{"compound": "B1 N1 O4", "space_group": "Cc", "method": "r²SCAN+rVV10", "volume [Å³ per atom]": 11.6}
{"compound": "Ag3 F7 Sn1", "space_group": "Cm", "method": "hybrid DFT (HSE06)", "calculated least direct gap [eV]": 2.94, "calculated band gap with spin-orbit coupling [eV]": 2.77, "calculated least direct gap with spin-orbit coupling [eV]": 2.86}
{"compound": "NbSeCl3", "space_group": "P2/c", "method": "r²SCAN+rVV10", "remark": "without LO-TO splitting", "highest zone-center phonon frequency [cm⁻¹]": 375}
{"compound": "Rh2 Si4 Zr3", "space_group": "C2/m", "method": "DFT (r2SCAN)", "interband ε2 (3 eV)": 13, "interband ε2 (5 eV)": 11}
{"compound": "Ag4 Sc3", "space_group": "I4/mmm", "method": "DFT (r2SCAN)", "remark": "metallic, and in good metals electrons carry most of the heat", "bulk over shear modulus": 2.15, "longitudinal sound speed [km/s]": 4.54, "transverse sound speed [km/s]": 2.44, "mean sound speed [km/s]": 2.72, "Debye temperature [K]": 301, "minimum lattice thermal conductivity [W/(m K)]": 0.72}
{"compound": "C1 Sc2 Se1", "space_group": "R-3m", "method": "DFT (r2SCAN)", "field gradient Vzz (Se) [×10²¹ V/m²]": 5.14, "field gradient's asymmetry (Se)": 0.00}
{"compound": "K2GaB5O10·4H2O", "space_group": "C222_1", "method": "DFT (r2SCAN)", "remark": "has imaginary modes", "most imaginary phonon frequency [cm-1]": -94, "highest phonon frequency [cm-1]": 3783, "highest longitudinal phonon frequency at gamma [cm-1]": 3783}
{"compound": "K1 P2 Rh2", "space_group": "I4/mmm", "method": "DFT (r2SCAN)", "reflectance (450 nm) [%]": 45, "reflectance (550 nm) [%]": 34, "reflectance (633 nm) [%]": 32, "reflectance (650 nm) [%]": 32}
{"compound": "SrGa2B2O7", "space_group": "Cmcm", "method": "DFT (r2SCAN)", "bulk over shear modulus": 2.35, "longitudinal sound speed [km/s]": 5.81, "transverse sound speed [km/s]": 3.03, "mean sound speed [km/s]": 3.39, "Debye temperature [K]": 445, "minimum lattice thermal conductivity [W/(m K)]": 1.3}
{"compound": "Co1 Pt1 Si1", "space_group": "P4/nmm", "method": "DFT (PBEsol)", "bulk modulus [GPa]": 242}
{"compound": "Ag3 Ba2 Sb4 Sc1", "space_group": "P-4m2", "method": "r²SCAN+rVV10", "log moment slope with log volume": -2.13, "hydrostatic bulk modulus [GPa]": 53.8}
{"compound": "B4 Ba1 O7", "space_group": "Pmn2_1", "method": "DFT (r2SCAN)", "electrons per atom (filled shells, Ba 5p)": 5.9, "band centre from the valence band top (filled shells, Ba 5p) [eV]": -9.76, "electrons per atom (filled shells, B 2p)": 1.1, "band centre from the valence band top (filled shells, B 2p) [eV]": -5.82, "electrons per atom (filled shells, O 2p)": 5.0, "band centre from the valence band top (filled shells, O 2p) [eV]": -3.30}
{"compound": "La1 Te2", "space_group": "P4/nmm", "system": "n-type conduction", "method": "r²SCAN with spin–orbit coupling", "remark": "The undoped crystal's own electrons and holes change the coefficient by 10 μV/K or more up to 10²¹ per cm³ at 300 K, up to 10²¹ at 600 K and up to 10²¹ at 900 K, and the second set's often at heavier doping and lower temperature too. Those values, of which some even have their sign reversed, hang on the overlap, and on giving electrons and holes the same relaxation time. r2SCAN can close a real gap", "Seebeck coefficient at 900 K (doping 1e+18 per cm³) [μV/K]": 3, "Seebeck coefficient at 900 K (doping 1e+19 per cm³) [μV/K]": 3, "Seebeck coefficient at 900 K (doping 1e+20 per cm³) [μV/K]": 3, "Seebeck coefficient at 900 K (doping 1e+21 per cm³) [μV/K]": 5}
{"compound": "Cs1 Cu1 Se3 Th1", "space_group": "Cmcm", "method": "r²SCAN+rVV10", "formation energy [eV per atom]": -1.56}
{"compound": "Co1 Ni3", "space_group": "I4/mmm", "method": "PET-OMat-S (machine-learned potential)", "volume [Å³ per atom]": 10.8}
{"compound": "Y2CoC4", "space_group": "Ibam", "method": "DFT (r2SCAN)", "elastic constant (C11) [GPa]": 289, "elastic constant (C12) [GPa]": 126, "elastic constant (C13) [GPa]": 61.5, "elastic constant (C22) [GPa]": 205, "elastic constant (C23) [GPa]": 66.5, "elastic constant (C33) [GPa]": 322}
{"compound": "Ba2LaSbO6", "space_group": "R-3", "system": "Sb vacancy", "method": "r²SCAN with HSE06 band edges", "remark": "further charges may be stable", "zero phonon line (electron capture at charge -1) [eV]": 3.25, "relaxation energy (electron capture at charge -1) [eV]": 3.36, "mean phonon energy (electron capture at charge -1) [meV]": 32, "classical barrier to nonradiative capture (electron capture at charge -1) [eV]": 0.00}
{"compound": "Bi3SbO7", "space_group": "P-1", "system": "interstitial O, in the growth that favours it most", "method": "r²SCAN with HSE06 band edges", "remark": "further charges may be stable", "formation energy with Fermi level in mid gap [eV]": 1.41}
{"compound": "Co2 Gd5 O12", "space_group": "P1", "method": "r²SCAN+U", "energy above hull [meV/atom]": 28, "density [g/cm³]": 7.40}
{"compound": "B33 ZrAl", "method": "DFT (PBEsol)", "lowest optical phonon at the zone centre (negative if imaginary) [cm⁻¹]": 126.9}
{"compound": "Mg3In4Sn", "space_group": "C2/m", "method": "DFT (r2SCAN)", "plasma frequency [eV]": 7.74, "rms Fermi velocity [×10⁵ m/s]": 11.9, "resistivity times mean free path [×10⁻¹⁶ Ω m²]": 10.4, "lowest plasma frequency [eV]": 6.69, "highest plasma frequency [eV]": 8.24, "resistivity times mean free path along best axis [×10⁻¹⁶ Ω m²]": 9.41}
{"compound": "Se2 W1", "space_group": "P-6m2", "method": "r²SCAN+rVV10", "bulk over shear modulus": 1.63, "longitudinal sound speed [km/s]": 3.17, "transverse sound speed [km/s]": 1.84, "mean sound speed [km/s]": 2.04, "Debye temperature [K]": 221, "minimum lattice thermal conductivity [W/(m K)]": 0.50, "measured": "Se2 W1 (P63/mmc): Debye temperature = 235 K (polycrystal, calorimetric, relaxation calorimetry)"}
{"compound": "Ge2 Sc6 Se3 Sn1", "space_group": "C2/m", "method": "DFT (r2SCAN)", "resistivity times mean free path along worst axis [×10⁻¹⁶ Ω m²]": 55.7}
{"compound": "Cl6 K1 Sn1 Ti1", "space_group": "C2/c", "method": "r²SCAN+U+rVV10", "magnetisation [T]": 0.045}
{"compound": "chalcopyrite AgGaS2", "system": "Ga(Ag)", "method": "r²SCAN with HSE06 band edges", "remark": "further charges may be stable", "zero phonon line (hole capture at charge +1) [eV]": 1.36, "relaxation energy (hole capture at charge +1) [eV]": 0.70, "mean phonon energy (hole capture at charge +1) [meV]": 28, "lower bound on the Huang Rhys factor (hole capture at charge +1)": 24.8, "classical barrier to nonradiative capture (hole capture at charge +1) [eV]": 0.16, "emission peak if radiative (hole capture at charge +1) [eV]": 0.66}
{"compound": "Cu1 Ga1 La1", "space_group": "C2/m", "method": "DFT (r2SCAN)", "reflectance (450 nm) [%]": 55, "reflectance (550 nm) [%]": 54, "reflectance (633 nm) [%]": 53, "reflectance (650 nm) [%]": 52}
{"compound": "RbPrSe2(0001) on a ZrMo2O8(20-1) substrate", "method": "r²SCAN+rVV10", "work of separation [J/m²]": 0.34, "shortest distance across [Å]": 2.80, "interface dipole [eV]": -3.06}
{"compound": "Mg8AuSn2", "space_group": "Immm", "method": "DFT (r2SCAN)", "reflectance (450 nm) [%]": 75, "reflectance (550 nm) [%]": 74, "reflectance (633 nm) [%]": 72, "reflectance (650 nm) [%]": 71}
{"compound": "Ag1 F12 Rb2 Sc3", "space_group": "R-3m", "method": "DFT (r2SCAN)", "electron density of states mass [m_e]": 0.73, "effective density of conduction states at 300 K [per cm³]": 1.6e+19, "distance to the next conduction band [eV]": 0.44, "hole mass [m_e]": 27, "hole density of states mass [m_e]": 25, "effective density of valence states at 300 K [per cm³]": 3.1e+21}
{"compound": "AlAs0.6875Sb0.3125/In0.5Ga0.5As0.875P0.125 on InP(110)", "method": "HSE06 with spin–orbit coupling", "electron barrier from the first layer into the second [eV]": -0.787, "hole barrier from the first layer into the second [eV]": -0.075, "calculated first layer's gap [eV]": 1.586, "calculated second layer's gap [eV]": 0.725}
{"compound": "In1 Pt5 Si1", "space_group": "P4/mmm", "system": "(001) face", "method": "DFT (r2SCAN)", "surface energy [J/m²]": 1.69}
{"compound": "As2 Au3 Cs3", "space_group": "R-3m", "method": "r²SCAN+rVV10", "nearest neighbours (Au–As) [Å]": 2.49, "nearest neighbours (Cs–As) [Å]": 3.56, "nearest neighbours (Cs–Au) [Å]": 3.74}